DFT results

When hcp Ag is calculated with PET-OMAD-S (machine-learned potential), the lowest zone-center optical phonon frequency (negative if imaginary) is 75.72 cm^-1, the average linear thermal expansion coefficient at 300 K is 12.45 ×10⁻⁶ K⁻¹, the linear thermal expansivity normal to the c-axis at 300 K is 42.14 ×10⁻⁶ K⁻¹, the linear expansion coefficient α_∥c at 300 K is -46.94 ×10⁻⁶ K⁻¹, the overall Grueneisen parameter (T = 300 K) is 1.768 and the C_p at 300 K is 24.77 J/(mol K). Experimentally, Ag (Fm-3m) has a linear thermal expansion coefficient of 18.9 10⁻⁶/K (298 K, CRC Handbook value). Experimentally, Ag (fcc, Fm-3m) has a linear thermal expansion coefficient of 19.1 10⁻⁶/K (273 to 373 K), a Grüneisen parameter of 2.4 (298 K, from expansion, compressibility and heat capacity) and a heat capacity of 25.351 J/(mol K) (298 K).